Calculated properties

Within HSE06, Li2SnBr4 [C2/m] is found to have a theoretical minimum direct band gap of 3.15 eV, a theoretical SOC-corrected band gap of 2.98 eV and a theoretical smallest direct gap including spin–orbit coupling (SOC) of 3.08 eV.

Within r²SCAN, Ir2PtMn [#47] is found to have a magnetization M of 0.00 μB/atom.

Cu2ZnSnSeTe3 [Cm] was studied in PBEsol, where its lowest zone-centre optic mode frequency (negative when imaginary) equals 49.97 cm^-1.

Within r²SCAN, ordered Hg0.5Cd0.25Zn0.25S [#121] is found to have a main Raman peak position of 296 cm^-1, a strongest Raman peak area as % of total spectral area of 23, a differential Raman cross section per unit volume of the strongest line of 630 ×10⁻⁹ per cm per sr, a total Raman scattering efficiency of 2800 ×10⁻⁹ per cm per sr and an average electronic dielectric constant of 7.25.

Within r²SCAN, a dilute solid solution of cobalt in L12 Ni3Pt [#221] (remark: it replaces Ni) is found to have a solution energy at the solubility limit of -0.02 eV, a ΔV on adding the solute of 0.4 Å³ per solute atom and a magnetic moment m of the solute of 2.1 Bohr magnetons.

Ac6MgGe2S14 [#143] was studied in r²SCAN+rVV10, where its average QTAIM charge of Mg equals 1.69 e, its average QTAIM charge of Ac equals 2.10 e, its average QTAIM charge of Ge equals 1.45 e and its average QTAIM charge of S equals -1.23 e.

Within r²SCAN, NaInGeO4 [#82] is found to have a volume of 16.1 Å^3/atom.

bismuth iron molybdate [#15] was studied in r²SCAN+U, where its Bi 6s orbital occupancy per atom equals 1.8, its occupied Bi 6s band center relative to the valence band maximum equals -7.83 eV, its Bi 6p orbital occupancy per atom equals 1.2, its occupied Bi 6p band center relative to the valence band maximum equals -3.75 eV, its Fe 3d orbital occupancy per atom equals 5.7 and its occupied Fe 3d band center relative to the valence band maximum equals -5.35 eV.

Sr2SnBiN [P4/mmm] was studied in r²SCAN+rVV10, where its shear modulus equals 33.5 GPa, its Young's modulus of elasticity equals 83.5 GPa, its Poisson's ratio (μ) equals 0.25, its crystal density equals 6.63 g/cc, its K equals 55.0 GPa and its A^U equals 0.13.

Within r²SCAN+rVV10, the Ti3AlC(111)/Cu3AsS4(110) interface is found to have a smallest cross-interface atomic separation of 2.36 Å and a dipole-induced potential shift at the interface of -0.377 eV.

Within r²SCAN+rVV10, Ba2SrLaS4 [#10] is found to have a minimum lanthanum–sulfur bond distance d_min of 2.95 Å, a minimum strontium–sulfur bond distance d_min of 3.00 Å and a minimum barium–sulfur bond distance d_min of 3.14 Å.

Within r²SCAN+U, MgMnV(PO4)2F2 [P-1] (at 300 K) is found to have a lattice thermal conductivity κL in the a direction of 4.8 W m-1 K-1, a b-axis lattice thermal conductivity of 7.5 W m-1 K-1 and a lattice thermal conductivity along the c axis of 5.6 W m-1 K-1.

An interstitial H atom next to an interstitial H atom in h-boron nitride was studied in HSE06, where its net spin moment at charge 0 equals 0 Bohr magnetons and its net spin moment at charge -2 equals 0 Bohr magnetons.

W3Mn [Cmmm] was studied in r²SCAN+SOC, where its magnetization M equals 0.59 μB/atom.

Ni3RhPd [P-1] was studied in r²SCAN, where its ρλ figure of merit along the worst transport axis equals 10.1 ×10⁻¹⁶ Ω m² and its transport spin polarization equals 25 %.

Within r²SCAN+rVV10, Hf4ZnN2 [#63] is found to have a crystal density of 12.99 g/cc, an E_compound − E_competing phases of 9 meV atom⁻¹, an energy of cohesion of 6.72 eV per atom and a total DOS at the Fermi energy of 0.26 per eV per atom.

ordered Ba1.5Sr0.5C3 [#6] was studied in r²SCAN+rVV10, where its shear modulus equals 16 GPa and its Young's modulus of elasticity equals 44 GPa.

Within r²SCAN, Ca6In5N [R-3c] is found to have a ρλ figure of merit along the worst transport axis of 46.8 ×10⁻¹⁶ Ω m².

Within PET-OMAD-S (machine-learned potential), Ag7Al [Pmmm] is found to have a volume of 16.4 Å^3/atom.

Nd2InGe2 [#127] was studied in r²SCAN, where its absorptive part ε2 of the interband dielectric function averaged from 800 to 2500 nm equals 25.

Experimentally, KF (Fm-3m) has a highest zone-centre phonon of 185.8 cm⁻¹. Within r²SCAN, B2 potassium fluoride (remark: without LO-TO splitting) is found to have an ω_max(Γ) of 164 cm^-1.

Within r²SCAN, Ru6GeSi5 [#47] is found to have a cell parameter a of 2.928 Å, a cell length b of 5.862 Å and a c-axis lattice parameter of 8.787 Å.

Au2CuIn [#119] was studied in r²SCAN, where its free-carrier plasma energy without interband screening equals 7.84 eV, its unscreened plasma energy (minimum over polarisation directions) equals 7.23 eV, its plasmonic figure of merit −ε′/ε″ at 633 nm equals 1.1, its solar absorptance of an opaque sample equals 23 %, its daylight transmittance of a 10 nm film equals 29 % and its spectral extent of optical hyperbolicity equals 0.00 eV.

Within r²SCAN with HSE06 band edges, Cr on the Zn site in CdZn2S3 [#9] (site 4a at 0.0 0.25 0.5) is found to have a number of unpaired electrons in the +2 charge state of 2, a number of unpaired electrons in the +1 charge state of 3, a number of unpaired electrons in the 0 charge state of 4 and a number of unpaired electrons in the -1 charge state of 5.